Compound, Space group, System, Theory, Remark, Result, experiment
vacancy-ordered double perovskite cesium titanium(IV) chloride, -, hole-type charge carriers, r²SCAN + spin-orbit coupling, -, (S²σ/τ)_max at T = 300 K 26 ×10¹⁰ W/(m K² s); (S²σ/τ)_max at T = 600 K 38 ×10¹⁰ W/(m K² s); (S²σ/τ)_max at T = 900 K 42 ×10¹⁰ W/(m K² s), -
Rh₉Ti₂V, P3̄m1, -, MS-PBEl, -, heat of formation -0.62 eV atom⁻¹, -
YS2, C2/m, at 300 K, DFT-r2SCAN, -, a-axis lattice thermal conductivity 9.2 W/(m·K); lattice thermal conductivity along the b axis 7.5 W/(m·K); phonon thermal conductivity parallel to c 7.9 W/(m·K), -
"Pm-3m FeNi3(110) on P42/nmc ZrO2(100), fit 2", -, -, r²SCAN+rVV10 with HSE06 band edges, this method failed a lab check: a barrier's change between two metals on one substrate, n-type SBH 1.92 eV; p-type SBH 3.77 eV, -
Cu2PdCl4, I4/m, -, r²SCAN shifted to the HSE06 gap, -, calculated offset of the absorption onset above the band gap 0.07 eV; direct absorption edge (α = 10 μm⁻¹) 1.99 eV; α_direct at λ = 589 nm 34 per μm; ideal solar cell efficiency for a 0.5 μm thick absorber with direct absorption only 21.9 %, -
BaCoSn, P4/nmm, -, r²SCAN+rVV10, -, V_zz(Ba) 0.67 ×10²¹ V/m²; quadrupole asymmetry parameter for barium 0.04; Ba quadrupolar coupling constant C_Q (absolute value) 3.85 MHz; highest NQR transition frequency for Ba 1.92 MHz; V_zz(Co) 1.66 ×10²¹ V/m²; quadrupole asymmetry parameter for cobalt 0.07, -
Nd(0001)/CaO(100), -, -, r²SCAN+rVV10 with HSE06 band edges, this method failed a lab check: a barrier's change between two metals on one substrate; 4f levels left out, n-type SBH 1.05 eV; p-type SBH 4.26 eV, -
In₂O₆PbRb₂, C2/m, -, DFT-r2SCAN, -, cell volume per atom 17.0 Å³/atom, -
AlRu₆Sc₅, Immm, -, DFT-r2SCAN, -, Sc 3d orbital occupancy per atom 1.8; occupied Sc 3d band centre relative to E_F -1.86 eV; Ru 4d orbital occupancy per atom 7.6; occupied Ru 4d band centre relative to E_F -1.69 eV; Al 3p orbital occupancy per atom 2.1; occupied Al 3p band centre relative to E_F -2.94 eV, -
MoSiV, P6̄2m, -, DFT-r2SCAN, "metallic, and in good metals electrons carry most of the heat", K/μ 2.11; compressional wave velocity 7.28 km/s; sound velocity v_T (shear mode) 3.93 km/s; average sound speed v_avg 4.38 km/s; Debye temperature 546 K; amorphous limit of the lattice thermal conductivity 1.5 W/(m·K), -
NaBiS2, R-3m, -, r²SCAN+rVV10, -, calculated energy band gap 1.81 eV, "NaBiS2 (alloy, Fm-3m): band gap = 1.4 eV (nanostructure, optical absorption)"
As₄GeTe₇, P3̄m1, -, G0W0@HSE06 with spin-orbit coupling, -, "E_inv (G0W0, negative for inverted bands) 0.41 eV; G0W0 class margin 0.41 eV", -
Ti₈C₅(0001)/KHgF₃(100), -, -, r²SCAN+rVV10 with HSE06 band edges, this method failed a lab check: a barrier's change between two metals on one substrate, n-type SBH -0.41 eV; p-type SBH 2.58 eV, -
high-pressure clinoenstatite (magnesium metasilicate), C2/c, -, DFT-r2SCAN, -, effective mass of electrons 0.43 m0, -
Ba₂BrLiO₆, Fm3̄m, -, DFT-r2SCAN, -, bulk modulus 91 GPa, -
π-stannous selenide, P2₁3, spin-paired calculation, DFT-r2SCAN, -, calculated density 5.67 g/cm3; cohesive energy E_c 3.34 eV atom⁻¹, "SnSe (Pnma): density = 6.179 g/cm³, cohesive energy = 619 kJ/mol (heats of formation)"
O₅Sn₂Zn, Cmcm, Rh-for-Sn substitution, "r²SCAN, against HSE06's band edges", -, "donor ionisation energy (E_C − E_D) 1.65 eV; defect acceptor level above the valence band edge 2.15 eV; deepest defect energy level (above the VBM or below the CBM, whichever is closer) 1.09 eV", -
Ba2SrCo2O6, R-3m, -, r²SCAN+U, -, V_zz(O) 2.06 ×10²¹ V/m²; quadrupole asymmetry parameter for oxygen 0.06; O quadrupolar coupling constant C_Q (absolute value) 1.27 MHz; highest NQR transition frequency for O 0.382 MHz, -
Li2HgGeO4, I-42m, -, DFT-r2SCAN, -, V_zz(Li) 0.099 ×10²¹ V/m²; quadrupole asymmetry parameter for lithium 0.00; Li quadrupolar coupling constant C_Q (absolute value) 0.096 MHz; highest NQR transition frequency for Li 0.048 MHz; quadrupole asymmetry parameter for germanium 0.00, -
AlBiCo₂Nb₂, I4̄2d, T = 600 K, DFT-r2SCAN, -, frequency at 50% cumulative lattice thermal conductivity 64 cm⁻¹; frequency at 90% cumulative lattice thermal conductivity 140 cm⁻¹, -
AsPdSr, I4₁md, -, DFT-r2SCAN, -, reflectivity at 450 nm 33 %; reflectivity at 550 nm 42 %; reflectivity at 633 nm 42 %; reflectivity at 650 nm 41 %, -
Y2AsTe, P63/mmc, -, r²SCAN+rVV10, -, resistivity–mean free path product along the worst axis 153 ×10⁻¹⁶ Ω m², -
InNbO4, P2/c, interstitial H, r²SCAN with HSE06 band edges, further charges may be stable, "zero-phonon line energy E_ZPL for capture of a hole by the defect with charge 0 4.15 eV; reorganisation energy λ for hole capture by a centre of charge 0 0.81 eV; mean energy of the phonons coupled to hole capture by a centre of charge 0 80 meV; Huang–Rhys factor S (lower bound, hole capture, q = 0) 10.1; classical hole capture barrier (q = 0) 3.45 eV; vertical emission energy for radiative hole capture by the 0 state 3.34 eV", -
C₆H₂₃N₃NiO₇Te, P1̄, -, B3LYP, -, maximum local spin moment 1.670 μ_B, -
Cu₆HfSc, Pmm2, -, DFT-r2SCAN, -, cell volume per atom 13.9 Å³/atom, -
K(110) in contact with Al-terminated Nb₂AlC(0001), -, -, r²SCAN+rVV10, -, work of separation 0.80 J/m²; work of adhesion (lesser of the work of separation and twice the metal surface energy) 0.26 J/m²; Young contact angle θ_Y 0 degrees; equilibrium interfacial distance d_0 3.05 Å, -
α-diantimony tritelluride, -, shear strain of +3.6% between the [11̄00] and [112̄0] directions, r²SCAN+D3(BJ), -, lowest ω_opt(Γ) (< 0 if imaginary) 46.35 cm⁻¹, -
Er3CuSnS7, P63, "Er on Sn's site, in the growth that favours it most", r²SCAN with HSE06 band edges, further charges may be stable, defect formation energy at mid-gap 1.30 eV, -
TaRhSi, Pnma, "Nb substituting for Ta, 1 in 8", DFT-r2SCAN, "doubtful: the average over energy may be far from the value at the Fermi level itself, and can even change the other way", electronic density of states near the Fermi level (within about 0.4 eV) 0.308 states/eV per atom, -
InPt₂Rh, I4/mmm, -, DFT-r2SCAN, -, Fermi-level DOS projected onto Pt 5d orbitals (per eV per Pt atom) 0.52; Fermi-level DOS projected onto Rh 4d orbitals (per eV per Rh atom) 1.36; Fermi-level DOS projected onto In 5s orbitals (per eV per In atom) 0.086; Fermi-level DOS projected onto In 5p orbitals (per eV per In atom) 0.20, -
Ca₂N₄TaTi, P2/m, -, DFT-r2SCAN, -, imaginary part of the interband dielectric function at 3 eV 7.8; imaginary part of the interband dielectric function at 5 eV 5.0, -
GeSi₄Sn₃, P2, -, HSE12s, -, lowest ω_opt(Γ) (< 0 if imaginary) 63.55 cm⁻¹, -